{"formula": "ScZr2Fe3", "sg": "P4/mmm", "xc": "r2SCAN", "energy of formation [eV/atom]": 0.02}
{"formula": "ZnCu2W", "sg": "P4/mmm", "xc": "LDA", "energy of formation [eV/atom]": 0.11}
{"formula": "U4PuO10", "sg": "R-3m", "xc": "r²SCAN+U", "energy of formation [eV/atom]": -3.67}
{"formula": "IrGe", "sg": "Pnma", "xc": "HSE06", "energy of formation [eV/atom]": -0.45, "measured": "formation enthalpy -66.21 kJ/mol (direct synthesis calorimetry)"}
{"formula": "RuAgZnSn", "sg": "F-43m", "xc": "optB88-vdW", "energy of formation [eV/atom]": 0.14}
{"formula": "OsCr8", "sg": "I4/mmm", "xc": "PBEsol", "energy of formation [eV/atom]": 0.04}
{"formula": "C6H6ClCuNO3", "sg": "P-1", "xc": "r²SCAN+rVV10", "energy of formation [eV/atom]": -0.45}
{"formula": "CoGdSi", "sg": "P4/nmm", "xc": "r2SCAN", "energy of formation [eV/atom]": -0.68}
{"formula": "YMg4Pd2", "sg": "P42/mnm", "xc": "r2SCAN", "energy of formation [eV/atom]": -0.49}
{"formula": "LiMo2O4H", "sg": "Cm", "xc": "r²SCAN+U", "energy of formation [eV/atom]": -1.79}
{"formula": "Fr9SbAs2", "sg": "Immm", "xc": "HSE06", "energy of formation [eV/atom]": -0.20}
{"formula": "Heusler MnCo2Si", "sg": "Fm-3m", "xc": "MS2", "energy of formation [eV/atom]": -0.47, "measured": "formation enthalpy -169 kJ/mol, or -0.439 eV per atom (at 298 K, by direct synthesis calorimetry)"}
{"formula": "Zn4PtNi2", "sg": "I4/mmm", "xc": "r2SCAN", "energy of formation [eV/atom]": -0.29}
{"formula": "CdHgSSe", "sg": "R3m", "xc": "PET-MAD-S 1.6 (machine-learned potential)", "energy of formation [eV/atom]": -0.50}
{"formula": "MoTaN2", "sg": "P6_3/mmc", "xc": "r2SCAN", "energy of formation [eV/atom]": -0.90}
{"formula": "AuNiRu4", "sg": "P4/mmm", "xc": "r²SCAN+rVV10", "energy of formation [eV/atom]": 0.21}